Computed values

SrRhGeSi2 in I4mm | PET-OMat-S (machine-learned potential) | elastic stiffness c44 44.91 GPa | Poisson's ratio (Voigt–Reuss–Hill average) 0.342 | polycrystalline longitudinal elastic wave velocity vl 4.806 km s⁻¹ | vt (polycrystal) 2.357 km s⁻¹ | θD from elastic constants 295.0 K
orthorhombic Sr2Zn3O5 in Immm | r²SCAN | valence-band separation Ev1 − Ev2 0.50 eV
orthorhombic GdY3V4O16 in C222 | r²SCAN | energy above the ground-state hull 1 meV/atom | cohesive energy Ec 6.64 eV per atom | D_calc 4.56 g/cm^3
triclinic C7H12O10PbS in P-1 | r2SCAN+rVV10 | energy above the ground-state hull 105 meV/atom | cohesive energy Ec 4.60 eV per atom | D_calc 2.79 g/cm^3 | DFT+SOC formation energy -0.821 eV per atom
cubic Ta6SnSb in Pm-3 | r²SCAN | average Bader volume per Ta atom 17.3 Å3 | average Bader volume per Sn atom 21.0 Å3 | average Bader volume per Sb atom 22.4 Å3
La3RhNTe in P21/m | r2SCAN+rVV10 | average Bader volume per La atom 26.3 Å3 | average Bader volume per Rh atom 34.7 Å3 | average Bader volume per N atom 16.4 Å3 | average Bader volume per Te atom 49.6 Å3
alpha-CuInSe2, at p = 1 GPa | PET-OMat-S (machine-learned potential) | volume per atom 24.9 Å3/atom; vs observed: CuInSe2 (I-42d) at ambient pressure: volume 24.30 Å³/atom (293 K, diffraction)
trigonal Li2Zn11Ni9Al2O24 in P-3m1 | r2SCAN+U | largest site-resolved magnetic moment 1.68 μ_B | spontaneous magnetization 0.00 T | energy by which FM order is favored over the best competing order -7 meV per magnetic atom
monoclinic CoInSi in P2_1/m | PET-OMat-S (machine-learned potential) | wavenumber of the lowest-lying optical phonon at the Brillouin zone centre (negative if imaginary) 100.9 cm^-1
Pd5Cu2Sb in I4/mmm | r²SCAN | lattice parameter along the a axis 4.063 Å | lattice constant c 14.22 Å | D_calc 11.05 g/cm^3 | ⟨dNN⟩ 2.644 Å | shortest interatomic distance 2.591 Å
trigonal Pd2Sb3Se (0001) surface in P-3m1 | r²SCAN | ΔE_H* (r2SCAN) 0.33 eV | ΔE_O* (r2SCAN) 1.10 eV | r²SCAN adsorption energy difference ΔE_H* − ΔE_O* -0.77 eV
Ag6ZnIn in R-3 | r²SCAN | real part of the dielectric constant at a wavelength of 633 nm -19 | imaginary permittivity ε″ at 633 nm 13